DFT (r2SCAN) gives monoclinic Sc2Ti4Cu3N3 (C2/c) a plasma energy ħω_p of 2.73 eV, a Fermi velocity v_F (rms) of 2.36 ×10⁵ m/s, a resistivity–mean free path product (ρλ) of 17.2 ×10⁻¹⁶ Ω m², a min. plasma freq. of 1.96 eV, a maximum plasma energy ħω_p of 3.10 eV and a best-axis ρλ of 13.6 ×10⁻¹⁶ Ω m². r2SCAN+rVV10 predicts that tetragonal InSnO2F (P4mm) has an effective mass of electrons of 0.42 m_e. DFT (r2SCAN) predicts that orthorhombic Ca4Ga3Si (Pmm2) has a volumetric mass density of 3.23 g/cm³, a formation energy ΔE_cp relative to the most competing phases of 10 meV/atom, an atomisation energy per atom of 3.26 eV atom⁻¹ and a DOS at E_F of 0.55 per eV per atom. r2SCAN+DMFT at 600 K with a fixed double counting gives orthorhombic YFe2Al (Pmma) a relative DMFT spectral weight of the magnetic ions at the poorer gap edge (taken as 0 for no gap or a gap set by a wide band) of 0.00 %. r2SCAN+rVV10 gives tetragonal LaIrIn2Bi (P4/mmm) a lanthanum electric field gradient (EFG) asymmetry parameter of 0.00, a zz component of the In electric-field-gradient tensor in its principal axis system of -42.2 ×10²¹ V/m² and an indium electric field gradient (EFG) asymmetry parameter of 0.11. r2SCAN with HSE06 band edges predicts that a nitrogen-for-oxygen substitution in monoclinic La2MgPtO6 (P21/c) (site 4e at 0.26 0.71 0.04) has a free-to-bound emission linewidth at 300 K (electron capture in charge state 0) of 0.54 eV. r2SCAN+rVV10 predicts that La3BiSe6 (Cmc21) has a calculated electronic band gap of 1.6 eV. hybrid DFT (HSE06) gives L10 CoPt (P4/mmm) (+2.4% uniaxial strain along [110]) a density of states within about 0.2 eV of the Fermi energy of 0.392 states/eV per atom, a spin polarization near E_F of -44.68 % and a largest on-site spin moment of 2.359 Bohr magnetons. Experiment gives CoPt (P4/mmm) an ordered moment of 1.7 μB (for Co, on a powder).